In the lab, ZnSiO3 (C2/c) shows a volume of 11.05 Å³/atom (diffraction). According to r2SCAN+U, clinopyroxene ZnSiO3 (C2/c) (no spin) has a cell volume per atom of 11.1 Å³/atom.
At the DFT (r2SCAN) level, Pd9Ta2Zn (P4/mmm, #123) shows an optical absorption per unit volume of a small spherical particle in water between 400 and 700 nm of 8.5 μm²/μm³ and an optical absorption per unit volume of a small spherical particle in water between 700 and 1350 nm of 2.1 μm²/μm³.
According to DFT (r2SCAN), Mg3NiIr2In3 (P-62m) has a Ni 3d PDOS at E_F (states/eV/Ni atom) of 0.48, an Ir 5d PDOS at E_F (states/eV/Ir atom) of 0.43, an In 5s PDOS at E_F (states/eV/In atom) of 0.080 and an In 5p PDOS at E_F (states/eV/In atom) of 0.42.
At the DFT (r2SCAN) level, the (100) facet of CuLa2Pt4Si3 (P-4m2, #115) (terminated by LaPt2CuSi over LaPt2Si2 and, on the other side, terminated by LaPt2Si2 over LaPt2CuSi) shows an average surface formation energy of 1.32 J m-2 and a mean surface stress (f_xx + f_yy)/2 (tension positive) of 1.6 N/m.
According to PET-OMat-S (machine-learned potential), AlIr2Mn (P4/mmm, #123) has a cell volume per atom of 14.0 Å³/atom.
At the DFT (r2SCAN) level, the (110) facet of AsCaFMgO4 (C2/c, #15) (terminated by O over CaAsO) shows a calculated surface gap of 4.06 eV.
At the hybrid DFT (HSE06) level, the (110) facet of post-perovskite magnesium metagermanate (slab thickness = 10.8 Å) shows a surface electron affinity (EA) of 3.38 eV.
According to r2SCAN+U, MnO6Sr4 (R-3c, #167) has a ΔH_f of -2.83 eV atom⁻¹.
According to r2SCAN+rVV10, a film of zinc-blende AlSb(110) on tetragonal Cu2ZnGeS4(110) has a W_sep of 0.872 J m-2, a shortest film–substrate distance of 2.30 angstrom and an interfacial dipole shift of -0.459 eV.
At the LDA+SOC level, HfN2Zn (P3m1, #156) shows a calculated direct gap E_g,dir of 2.488 eV.
According to r2SCAN+rVV10, GeSe4Y2 (Fd-3m, #227) (temperature: 300 K) has a frequency at 50% cumulative lattice thermal conductivity of 34 cm⁻¹ and a frequency at 90% cumulative lattice thermal conductivity of 112 cm⁻¹.
At the r2SCAN+rVV10 level, boron monoselenide (R-3m, #166) (temperature: 300 K) shows a phononic part of the thermal conductivity of 78 W/m-K, a phonon thermal conductivity of the isotopically pure crystal of 160 W/m-K, a lattice thermal conductivity of a polycrystal with 100 nm grains of 31 W/m-K, a lattice thermal diffusivity (D_lat) of 43 mm²/s, a C_V of 1.83 MJ/(m³ K) and a specific-heat-weighted anharmonic phonon linewidth in percent of frequency of 0.15.
At the DFT (r2SCAN) level, CaIr2SiTi (I-4m2, #119) shows an absorptive part of the interband relative permittivity at 0.5 eV of 34, an absorptive part of the interband relative permittivity at 0.75 eV of 25, an absorptive part of the interband relative permittivity at 1 eV of 20, an absorptive part of the interband relative permittivity at 1.25 eV of 26, an absorptive part of the interband relative permittivity at 1.5 eV of 19 and an absorptive part of the interband relative permittivity at 2 eV of 10.
At the DFT (r2SCAN) level, CrLaN4Zr2 (Cmcm, #63) shows a La 5d PDOS at E_F (states/eV/La atom) of 0.16, a La 4f PDOS at E_F (states/eV/La atom) of 0.082, a Cr 3d PDOS at E_F (states/eV/Cr atom) of 0.65, a Zr 4d PDOS at E_F (states/eV/Zr atom) of 0.35 and a N 2p PDOS at E_F (states/eV/N atom) of 0.080.
According to hybrid DFT (HSE06), AgGdTe2 (P-421m, #113) has a calculated energy gap of 1.47 eV.
According to r2SCAN shifted to the HSE06 gap, CO5PuTl (P63/mmc, #194) has a n_o(589 nm) of 1.80 and a refractive index along the c axis at 589 nm of 1.98.
At the r2SCAN+rVV10 shifted to the HSE06 gap level, AsK2Mg2P (P4mm, #99) shows a n_o(589 nm) of 2.76 and a refractive index along the c axis at 589 nm of 2.69.
According to HSE06+SOC, In0.125Al0.8125Ga0.0625As0.125P0.875/Al0.5625Ga0.4375As on GaP0.875Sb0.125(110) has a conduction-band edge of the second layer above that of the first layer of 0.167 eV, a valence-band edge of the first layer above that of the second layer of -0.697 eV, a calculated band gap of the first layer of 2.09 eV and a calculated band gap of the second layer of 1.56 eV.
According to hybrid DFT (HSE06), BeCdSe2 (I-42d, #122) has a calculated energy gap of 2.77 eV.
According to DFT (r2SCAN), Nb2S5 (C2/m, #12) (remark: doubtful: it relaxed to a cell whose proportions differ from the given one's by over 8%) has a B_0 of 19 GPa.
At the r2SCAN+U level, Fe2IrO6 (Pnnm, #58) shows a calculated minimum direct band gap of 0.55 eV and a calculated E_g^SOC of 0.47 eV.
At the r2SCAN+rVV10 with HSE06 band edges level, an Au(111) coating on orthorhombic perovskite-structured YAlO3(001) shows an n-type barrier height of 4.22 eV.
According to DFT (r2SCAN), La3RhSn (Amm2, #38) has a La 5d PDOS at E_F (states/eV/La atom) of 0.60, a La 4f PDOS at E_F (states/eV/La atom) of 0.060, a Rh 4d PDOS at E_F (states/eV/Rh atom) of 0.15, a Sn 5s PDOS at E_F (states/eV/Sn atom) of 0.011 and a Sn 5p PDOS at E_F (states/eV/Sn atom) of 0.18.
According to optB88-vdW, CdCl6RhTl (P312, #149) has a c13 of 17.60 GPa, a c33 of 19.50 GPa, a c44 of 10.34 GPa, a ν_H of 0.353, a polycrystalline P-wave velocity of 2.822 km s⁻¹ and a polycrystalline transverse sound velocity of 1.345 km s⁻¹.